Calculated properties

Q: What does DFT (r2SCAN) give for CrLiGeO4 (Pnma, no. 62)?
A: The max. atomic spin moment ms is 2.900 Bohr magnetons.

Q: What does DFT (PBE) give for a two-dimensional structure of ReNa2I4Br2?
A: The max. atomic spin moment ms is 2.316 Bohr magnetons.

Q: What does DFT (LDA) give for alpha-VSO5 (P4/n)?
A: The max. atomic spin moment ms is 1.108 Bohr magnetons.

Task: estimate the PBE+U result for the (110) surface of Mn2V2O7 (manganese pyrovanadate) (C2/m, no. 12) (slab thickness = 15.0 Å).
Answer: max. atomic spin moment ms 4.544 Bohr magnetons

Task: estimate the DFT (r2SCAN) result for NiBa3O4F (I4/mcm, no. 140).
Answer: max. atomic spin moment ms 1.850 Bohr magnetons

Task: estimate the PBE+U result for La5Os3FeO16 (P-1).
Answer: max. atomic spin moment ms 3.710 Bohr magnetons

Q: What does DFT (r2SCAN) give for a N-on-S substitution (site 1 of 3) in PtSn2S6 (P-3m1, no. 164) (sublattice concentration 1/24)?
A: The max. atomic spin moment ms is 0.618 Bohr magnetons.

Q: What does TPSS give for a sheet of CoCl2 (P-3m1) (1 layer)?
A: The max. atomic spin moment ms is 2.544 Bohr magnetons.

Q: What does PBE+U give for VCr2AlO6 (R3) (remark: not the ground state)?
A: The max. atomic spin moment ms is 3.062 Bohr magnetons.

Q: What does PBE+U give for MnRuCa2O6 (P21/c, no. 14)?
A: The max. atomic spin moment ms is 3.790 Bohr magnetons.

Q: What does DFT (PBE) give for CsMnCl3 (cesium manganese chloride) (R3m, no. 160)?
A: The max. atomic spin moment ms is 4.706 Bohr magnetons.

Q: What does rev-vdW-DF2 give for MnPS3 (C2/m)?
A: The max. atomic spin moment ms is 1.987 Bohr magnetons.
As measured, it has an ordered moment of 4.43 μB (monoclinic layered, antiferromagnetic, for Mn, neutron powder diffraction).

Task: estimate the LDA+U result for LiNiO2 (P4/mmm) (on the lattice of LiTiO2) (remark: doubtful).
Answer: max. atomic spin moment ms 1.551 Bohr magnetons

Task: estimate the DFT (PBE) result for FeNb4Ge (P4/mcc, no. 124).
Answer: max. atomic spin moment ms 0.000 Bohr magnetons

Task: estimate the TPSS result for VF2 (vanadium(II) fluoride) (P42/mnm, no. 136).
Answer: max. atomic spin moment ms 2.681 Bohr magnetons

Task: estimate the DFT (PBEsol) result for CuVI2H (P2/m, no. 10) (at the lattice parameters of VCuI2F).
Answer: max. atomic spin moment ms 1.951 Bohr magnetons

Q: What does TPSS give for Al2IrCo (P4/mmm, no. 123) (remark: doubtful)?
A: The max. atomic spin moment ms is 0.387 Bohr magnetons.

Q: What does HSEsol give for Y3HoN4 (Pm-3m)?
A: The max. atomic spin moment ms is 3.970 Bohr magnetons.

Task: estimate the DFT (PBEsol) result for TiBr2 (Fm-3m).
Answer: max. atomic spin moment ms 1.621 Bohr magnetons

Task: estimate the DFT (r2SCAN) result for V5K2O10 (P1, no. 1).
Answer: max. atomic spin moment ms 1.650 Bohr magnetons

Task: estimate the DFT (PBEsol) result for Al5Ni2CoRu (Pmm2, no. 25) (at 4 gigapascals) (remark: doubtful).
Answer: max. atomic spin moment ms 0.884 Bohr magnetons

Q: What does AM05 give for PbFe2TiO6 (R3)?
A: The max. atomic spin moment ms is 3.458 Bohr magnetons.

Task: estimate the DFT (PBE) result for PtFeCa2As2 (Pmc21, no. 26).
Answer: max. atomic spin moment ms 2.110 Bohr magnetons

Task: estimate the DFT (r2SCAN) result for Cs4Co3NiF12 (I4/mmm).
Answer: max. atomic spin moment ms 2.760 Bohr magnetons

Task: estimate the DFT (PBEsol) result for a neutral Ta monovacancy in NbTaO5 (Pmc21, no. 26) (28 atoms/cell) (remark: doubtful).
Answer: max. atomic spin moment ms 1.119 Bohr magnetons

Q: What does HSE03 give for Sb2FeGaO6 (R3) (remark: not the ground state)?
A: The max. atomic spin moment ms is 4.186 Bohr magnetons.

Q: What does DFT (r2SCAN) give for Bi2MnSe4 (P-1, no. 2) (remark: not the ground state)?
A: The max. atomic spin moment ms is 4.323 Bohr magnetons.
In the lab, Bi2MnSe4 (C2/m) shows an ordered moment of 3.45 μB (single crystal, for Mn, 4.2 K, single-crystal neutron diffraction).

Q: What does DFT (PBE) give for Ga4Eu (I4/mmm, no. 139) (+3% (001) biaxial strain)?
A: The max. atomic spin moment ms is 6.566 Bohr magnetons, the E_strained − E_unstrained is 8.045 meV atom⁻¹ and the mean biaxial stress (tension positive) is 2.052 GPa.

Q: What does DFT (LDA) give for RhCu3N (Pm-3m, no. 221)?
A: The max. atomic spin moment ms is 0.001 Bohr magnetons.

Task: estimate the DFT (PBEsol) result for FeCoPtNi (Pmmm) (-0.5% uniaxial strain along [010]).
Answer: max. atomic spin moment ms 2.844 Bohr magnetons, E_strained − E_unstrained 0.187 meV atom⁻¹ and uniaxial stress σ (positive in tension) -0.880 GPa

Q: What does r²SCAN+rVV10 give for ilmenite-type NiMnO3?
A: The max. atomic spin moment ms is 2.708 Bohr magnetons.
Experiment gives it an ordered moment of 2.2 μB (for Mn, neutron diffraction).

Task: estimate the DFT (PBE) result for Al9Co3Sc2 (Cmcm, no. 63).
Answer: max. atomic spin moment ms 0.000 Bohr magnetons